Simulation summary

[HSE06 + SOC] Ag₂GeSeS₂ [Cmc2₁, orthorhombic], negative charge carriers (e⁻): thermopower S with 1e+18 carriers/cm³ at 900 K = -425 μV K⁻¹, thermopower S with 1e+19 carriers/cm³ at 900 K = -235 μV K⁻¹, thermopower S with 1e+20 carriers/cm³ at 900 K = -89 μV K⁻¹
[r2SCAN+rVV10] Ba₃Y₃MgSe₈ [R3̄m, rhombohedral]: Drude plasma frequency = 2.23 eV, √⟨v_F²⟩ = 5.07 ×10⁵ m/s, electrical resistivity times electron MFP = 50.0 ×10⁻¹⁶ Ω m², plasma frequency along the direction where it is lowest = 2.21 eV, ω_p,max = 2.24 eV, electrical resistivity times electron mean free path (ρ·λ) for transport along the best axis = 49.9 ×10⁻¹⁶ Ω m²
[r2SCAN] Cu5Au5Al2 [C2/m]: unscreened Drude plasma frequency ħω_p = 7.00 eV, minimum principal-axis bare plasma energy ħω_p,min = 6.88 eV, plasmonic figure of merit −ε′/ε″ at 633 nm = 2.0, solar absorptance at zero transmittance = 22 %, visible light transmittance of a 10 nm film = 44 %, hyperbolic window width = 0.00 eV
[r2SCAN+rVV10] cubic KI(100) on top of tetragonal Sr₄P₂O(001): separation work = 0.609 J/m^2, minimum interfacial distance = 3.31 Å, potential step due to the interface dipole = 0.291 eV
[r2SCAN+rVV10] CrSe2 [P-3m1]: maximum phonon wavenumber = 269 cm⁻¹, average phonon frequency = 157 cm⁻¹, Debye temperature from the mean lattice vibrational frequency = 300 K, largest gap in the vibrational density of states (VDOS) = 18 cm⁻¹, zero-point energy (ZPE) = 29.1 meV/atom, specific heat capacity at constant volume c_V (T = 298 K) = 0.337 kJ/(kg K)
[r2SCAN+U] TlCoCrF₆ [Cm, monoclinic]: density of states effective mass for electrons = 4.1 m_e, effective density of states at the conduction band edge at room temperature = 2.1e+20 cm⁻³, CB1–CB2 separation within the CBM spin channel = 0.56 eV, opposite-spin CB edge relative to the overall CB minimum = 1.05 eV, m_h* = 20 m_e, hole DOS mass m_dh = 13 m_e
[MACE-MPA-0 (machine-learned potential)] AlGeSb [P3̄m1, trigonal]: E_f = 0.02 eV per atom
[HSE06] lithium niobite (LiNbO₂), V_Li: trap level E_t − E_v (0/-) = 0.04 eV, trap depth E_c − E_t (0/-) = 2.36 eV
[r2SCAN] LiCuRhF₆ [C2/c, monoclinic]: energy above the convex hull = 12 meV/atom, cohesive energy = 3.92 eV per atom, volumetric mass density = 4.91 g/cc
[r2SCAN+U] PtVO₄ [Pc, monoclinic]: max. atomic moment = 0.83 μ_B, spontaneous magnetization = 0.00 T, energy of the lowest non-ferromagnetic order relative to the ferromagnetic state = -6 meV per magnetic atom
[r2SCAN+rVV10] Nb₃SeIBr₃Cl₃ [P3m1, trigonal]: modulus of rigidity (G) = 16.2 GPa, E-modulus = 40.8 GPa, lateral contraction ratio ν = 0.26, volumetric mass density = 4.90 g/cc, bulk modulus (K) = 23.7 GPa, universal anisotropy index A^U = 4.7
[r2SCAN] Mg₂ZnGa₈ [P4/mmm, tetragonal]: C11 = 95.9 GPa, C12 = 34.2 GPa, C13 = 49.7 GPa, C33 = 77.5 GPa, C44 = 7.4 GPa, C66 = 15.0 GPa
[AM05] AlB2-type magnesium diboride: G_iso = 124 GPa, effective isotropic Young modulus Y = 292 GPa, isotropic Poisson ratio ν = 0.179, c11 = 432 GPa, c12 = 60.7 GPa, c13 = 38.9 GPa; vs measured: shear modulus 115.3 GPa (ceramic, resonant ultrasound spectroscopy), Young's modulus 272.5 GPa (ceramic, resonant ultrasound spectroscopy), Poisson's ratio 0.181 (ceramic, resonant ultrasound spectroscopy)
[r2SCAN] Nb₇Zn₆ [R3̄m, rhombohedral]: Zn-site V_zz = -3.15 ×10²¹ V/m², Zn-site field-gradient asymmetry parameter = 0.41, size of the Zn NMR quadrupolar coupling C_Q = 9.28 MHz, highest pure quadrupole resonance frequency of zinc = 2.70 MHz
[r2SCAN] Fe₃Ir [Fm3̄m, cubic]: magnetic moment = 2.39 μB per atom
[MS-PBEl] BaCu₂InS₄ [I4̄2m, tetragonal]: DOS within ~0.2 eV of E_F = 0.413 states/eV per atom